When tetragonal Ti-Co-Pt-Al compound TiCoPtAl [I-4m2] is calculated with PBEsol+DMFT, the Sommerfeld constant is 5.272 mJ/(mol K²).
We ran PBEsol+DMFT on hexagonal Ti-Ag-Zn-Ga compound Ti2AgZnGa2 [P-6m2] (P = 12 GPa) and found that its Sommerfeld constant is 12.198 mJ/(mol K²).
When monoclinic PtPd2NiGe4 (platinum palladium nickel germanide) [Pm] is calculated with PBEsol+DMFT, the Sommerfeld constant is 5.768 mJ/(mol K²).
We ran PBEsol+DMFT on cubic FeSi (iron silicide) [Pm-3m] (+2% (110) biaxial strain) and found that its Sommerfeld constant is 1.658 mJ/(mol K²). As measured, FeSi (cubic, P213) has a Sommerfeld coefficient of 5.1 mJ/(mol K²) (linear term below 0.1 K, from defect-induced carriers).
When orthorhombic TaCo2B4 (tantalum cobalt boride) [Immm] is calculated with PBEsol+DMFT, the Sommerfeld constant is 5.712 mJ/(mol K²).
When NbGaO2 [R-3m] is calculated with PBEsol+DMFT, the Sommerfeld constant is 2.960 mJ/(mol K²).
When tetragonal Co2ZrSi2 (cobalt zirconium silicide) [I4/mmm] is calculated with PBEsol+DMFT, the Sommerfeld constant is 7.495 mJ/(mol K²).
When trigonal Mo2N (molybdenum nitride) [P-31m] is calculated with PBEsol+DMFT, the Sommerfeld constant is 5.754 mJ/(mol K²).
We ran PBEsol+DMFT on orthorhombic V-Ni compound V5Ni [Cmmm] and found that its Sommerfeld constant is 22.968 mJ/(mol K²).
When the (100) surface of CaCoNiGe2 [I-4m2] (7.9 Å film) is calculated with PBEsol+DMFT, the Sommerfeld constant is 19.195 mJ/(mol K²).
When rhombohedral Ti2PdN (titanium palladium nitride) [R-3m] is calculated with PBEsol+DMFT, the Sommerfeld constant is 6.208 mJ/(mol K²).
When L12 Ni3Sn (+1% biaxial strain parallel to (001), zero out-of-plane strain) is calculated with PBEsol+DMFT, the Sommerfeld constant is 9.388 mJ/(mol K²). In the lab, Ni3Sn (P63/mmc) shows a Sommerfeld coefficient of 9 mJ/(mol K²) (from the heat capacity, on a polycrystal).
When rhombohedral V2In2N (vanadium indium nitride) [R-3m] is calculated with PBEsol+DMFT, the Sommerfeld constant is 11.570 mJ/(mol K²).
We ran PBEsol+DMFT on a (111)-oriented film of Ni6Zn2N (nickel zinc nitride) (≈12-Å-thick layer with the outermost Ni substituted by Co, indices in the ordered crystal's lattice basis) and found that its Sommerfeld constant is 86.040 mJ/(mol K²).
We ran PBEsol+DMFT on orthorhombic Co-Cu-Ag-Al compound Co6Cu2AgAl6 [Fmmm] and found that its Sommerfeld constant is 98.80 mJ/(mol K²).
We ran PBEsol+DMFT on hexagonal Mg-Ir-Rh-Ga compound Mg3Ir2RhGa3 [P-62m] and found that its Sommerfeld constant is 8.892 mJ/(mol K²).